Computed values

NbSbTe2 (P-3m1) / r2SCAN+rVV10 / calculated band gap: 0.00 eV
dipotassium tetrachloroplatinate (No. 123) / HSE06 / calculated band gap: 3.29 eV
AgLuTe$_2$ (No. 156) / r2SCAN+rVV10 / calculated band gap: 1.36 eV
ordered PtSi$_{0.5}$Ge$_{0.5}$ (No. 26), +1.5% uniaxial strain along [100] / TPSS / calculated band gap: 0.00 eV
AlBAs2 (R3m), -0.8% biaxial strain in the (0001) plane / HSE06 / calculated band gap: 0.98 eV
AlNbO4 (P-421m) / r2SCAN / calculated band gap: 2.67 eV
ZrSiC$_2$ (No. 186), +2% biaxial strain in the (0001) plane / GW (G₀W₀@PBEsol) / calculated band gap: 1.25 eV
IrTlNa$_2$F$_6$ (No. 146) / r2SCANh / calculated band gap: 3.90 eV
CuY$_2$CsTe$_4$ (No. 63) / r2SCAN / calculated band gap: 0.84 eV
ScF3 (Fd-3m) / PBE / calculated band gap: 6.65 eV
matlockite-type calcium hydride chloride / G0W0 with spin-orbit coupling / calculated band gap: 6.40 eV
orthorhombic perovskite barium zirconium trisulfide / HSE06 / calculated band gap: 1.80 eV; vs observed: band gap = 1.96 eV (orthorhombic perovskite, single crystal, 80 K, photoluminescence)
LuOF (P21/c) / HSE06 / calculated band gap: 6.38 eV
Ti$_2$PbO$_6$ (No. 162) / HSEsol / calculated band gap: 2.62 eV
half-Heusler NiScSb, -1.2% uniaxial strain along [001] / HSE06 / calculated band gap: 0.33 eV; vs observed: unstrained NiScSb (F-43m): band gap = 0.38 eV (Arrhenius fit of resistivity)
YLiSe$_2$ (No. 156) / HSE06 / calculated band gap: 1.07 eV